Calculated properties

With DFT-r2SCAN, we obtain for the (100) surface of iron nitride FeN2 [Pnnm, no. 58] (terminated by N over Fe) a surface relaxation Δz of the outer N atoms (relative to the slab center, outward positive) of 1.93 Å.
With r²SCAN with HSE06 band edges, we obtain for S substituting for N (S_N) in calcium vanadium nitride Ca3VN3 [Cmcm, no. 63] (site 8g at 0.19 0.62 0.25) a (+/0) CTL above the VBM of 1.00 eV and a donor ionization energy (+/0) of 0.88 eV.
Calculations on Ni7AuSn8 intermetallic [P-3m1, no. 164] with SG4 yield a near-Fermi-level density of states (DOS, window half-width ≈ 0.4 eV) of 0.474 states/eV per atom.
With DFT-r2SCAN, we obtain for Y2Ru2Al [Cmce] an EFG tensor eigenvalue Vzz for Y of -4.36 ×10²¹ V/m², an Y quadrupolar asymmetry parameter ηQ of 0.36, an EFG tensor eigenvalue Vzz for Ru of -16.8 ×10²¹ V/m², a Ru quadrupolar asymmetry parameter ηQ of 0.17, a size of the Ru NMR quadrupolar coupling CQ of 187 MHz and a highest zero-field quadrupole resonance frequency of the Ru nuclei of 55.7 MHz.
Calculations on the copper vanadium oxide CuV3O8 [P-1, no. 2] (at 300 K) with DFT-r2SCAN yield a κL,a of 8.0 W/mK, a b-axis lattice thermal conductivity of 6.6 W/mK and a lattice thermal conductivity κl in the c direction of 5.4 W/mK.
Calculations on C16H17NO5S [P-1, no. 2] with r²SCAN+rVV10 yield an energy above the convex hull of 260 meV per atom, an atomization energy per atom of 4.85 eV atom⁻¹ and a density of 1.43 g/cm³.
Calculations on SrCaAg3In intermetallic [Cm, no. 8] with DFT (LDA) (remark: doubtful: it includes the strain energy of another functional's geometry) yield a mixing enthalpy with respect to Cm Sr2Ag3In and Cm Ca2Ag3In of 5.830 meV per atom.
Calculations on Se on Si's site in La4Si2O7Se3 [I41/amd] (in the growth that favours it most) with r²SCAN with HSE06 band edges yield a formation energy for EF in the middle of the band gap of 4.25 eV.
Calculations on C22H26CuF6N6O2Si [P-1] with r²SCAN+rVV10 yield a net spin moment of 0.02 μ_B/atom.
With DFT-r2SCAN, we obtain for Ti5Mn4Ga [P4/mmm] (remark: metallic, and in good metals electrons carry most of the heat) a K/G of 1.69, a P-wave velocity VP of 5.47 km s⁻¹, a transverse sound velocity of 3.14 km s⁻¹, a mean sound velocity vm of 3.49 km s⁻¹, a Debye characteristic temperature of 431 K and a minimal lattice thermal conductivity (k_min) of 1.1 W/mK.
Calculations on the cobalt manganese oxide CoMn5O12 [C2/m, no. 12] with r²SCAN+U+rVV10 yield an electron effective mass m* (in-plane) of 2.2 m_e, a DOS effective mass md* of the conduction band of 3.3 m_e, an effective density of states in the conduction band at 300 K of 1.5e+20 cm^-3, a splitting between the lowest CB and the next like-spin CB of 0.01 eV, an absolute energy difference between the majority- and minority-spin conduction band edges of 0.08 eV and a hole effective mass mp* of 5.1 m_e.
Calculations on the lutetium tantalum oxide LuTaO4 [P2_1/c, no. 14] with DFT-r2SCAN yield a SOC-corrected cohesive energy of 7.34 eV atom⁻¹.
Calculations on interstitial O (O_i) in barium tin oxide Ba4Sn3O10 [I4/mmm, no. 139] with r²SCAN with HSE06 band edges (remark: further charges may be stable) yield a zero-phonon line for electron capture in charge state +1 of 2.15 eV, a reorganisation energy λ for electron capture by a centre of charge +1 of 0.84 eV, an average phonon energy for electron capture in charge state +1 of 90 meV, a lower limit of the Huang-Rhys parameter for electron capture at q = +1 of 9.3, a classical electron capture barrier for charge state +1 of 0.51 eV and a luminescence peak if a centre of charge +1 captures an electron radiatively of 1.31 eV.
With DFT-r2SCAN, we obtain for the scandium zirconium nitride Sc5ZrN4 [C2/m, no. 12] an elastic modulus c11 of 316 GPa, an elastic modulus c12 of 76.8 GPa, an elastic modulus c13 of 70.5 GPa, an elastic modulus c22 of 334 GPa, an elastic modulus c23 of 64.9 GPa and an elastic modulus c33 of 280 GPa.
With DFT-r2SCAN, we obtain for Sr5Ni2Zn5 intermetallic [C2/m, no. 12] an EFG tensor eigenvalue Vzz for Ni of 1.47 ×10²¹ V/m², a Ni quadrupolar asymmetry parameter ηQ of 0.09, a size of the Ni NMR quadrupolar coupling CQ of 5.77 MHz and a highest zero-field quadrupole resonance frequency of the Ni nuclei of 2.89 MHz.
With DFT-r2SCAN, we obtain for ZnMoO4 [P2/c] (remark: without LO-TO splitting) an ω_max(Γ) of 879 cm⁻¹. In experiments on it, the highest zone-centre phonon is 878 cm⁻¹ (powder, FT-Raman).
Calculations on cubic TiS2 with DFT-PBEsol yield a theoretical electronic band gap of 0.00 eV. Measurements on TiS2 (CdI2 type, P-3m1) find a band gap of 0.3 eV (single crystal).
With DFT-r2SCAN, we obtain for the potassium strontium zinc fluoride KSrZnF6 [Imma, no. 74] a net spin moment of 0.00 μ_B/atom.
Calculations on LaYIn2 [Fm-3m] with DFT-r2SCAN yield a La 5d PDOS at EF (states/eV/La atom) of 0.56, a La 4f PDOS at EF (states/eV/La atom) of 0.092, an Y 4d PDOS at EF (states/eV/Y atom) of 0.61, an In 5s PDOS at EF (states/eV/In atom) of 0.050 and an In 5p PDOS at EF (states/eV/In atom) of 0.22.
Calculations on Co3NiGa4 intermetallic [P4/mmm, no. 123] with DFT-r2SCAN yield a nearest-neighbour bond length d(Co–Ga) of 2.46 Å and a nearest-neighbour bond length d(Ni–Ga) of 2.49 Å.
Calculations on Ca2AuO2Br [R-3m, no. 166] with AM05 yield an average volume per atom of 19.7 Å3/atom.
With r²SCAN+rVV10, we obtain for Zn(NO3)2·2H2O [P2_1/c, no. 14] a m* of holes at 4° from the c-axis of 2.0 m_e, an effective mass of holes in the b direction of 5.3 m_e and a mh at 4° to the (100) plane normal of 5.5 m_e.
Calculations on CoAuF5 [C2/c] with r²SCAN+U yield a nearest-neighbour bond length d(Au–F) of 1.94 Å and a nearest-neighbour bond length d(Co–F) of 1.95 Å.
Calculations on C14H20MnN2O10 [P-1, no. 2] with r²SCAN+rVV10 yield an electron occupation of the 2p subshell per carbon atom of 2.4, a centre of gravity of the occupied C 2p states with respect to the top of the valence band of -6.50 eV, an electron occupation of the 2p subshell per oxygen atom of 4.9 and a centre of gravity of the occupied O 2p states with respect to the top of the valence band of -5.01 eV.
With DFT-r2SCAN, we obtain for Sc4AsSe2 [Cmcm, no. 63] a DOS(EF) of 0.67 per eV per atom.
Calculations on Ca2La3Ir2 intermetallic [C2/m, no. 12] with DFT-r2SCAN yield a reflectivity at 450 nm of 45 %, a reflectivity at 550 nm of 47 %, a reflectivity at 633 nm of 52 % and a reflectivity at 650 nm of 55 %.
With DFT-HSE06, we obtain for Zr4RuRh [P4/mmm] a theoretical electronic band gap of 0.00 eV.
Calculations on MnTiSb2O8 [Cmmm] with r²SCAN+U yield a me* along a of 0.41 m_e, a me* along c of 0.54 m_e and a me*[010] of 0.95 m_e.
With DFT-r2SCAN, we obtain for YAuGa6 intermetallic [P4/mmm, no. 123] a rigidity modulus of 16.2 GPa, an elastic modulus of 45.6 GPa, a lateral contraction ratio ν of 0.41, a density of 7.65 g/cm³, a bulk modulus (K) of 84.6 GPa and an AU of 12.
With DFT-r2SCAN, we obtain for LaFe2B6 [Immm] a volume dependence of the magnetic moment, ∂ln m/∂ln V of 2.99 and a bulk modulus (K) of 192 GPa.
With WC, we obtain for Ca2Rh3Ni intermetallic [R-3m, no. 166] (+2% uniaxial strain along [1-100]) a near-Fermi-level density of states (DOS, window half-width ≈ 0.2 eV) of 0.918 states/eV per atom.
With DFT-r2SCAN, we obtain for ThGa intermetallic [Pnma, no. 62] an interband part of Im ε(ω) at a photon energy of 0.5 eV of 47, an interband part of Im ε(ω) at a photon energy of 0.75 eV of 33, an interband part of Im ε(ω) at a photon energy of 1 eV of 38, an interband part of Im ε(ω) at a photon energy of 1.25 eV of 34, an interband part of Im ε(ω) at a photon energy of 1.5 eV of 32 and an interband part of Im ε(ω) at a photon energy of 2 eV of 27.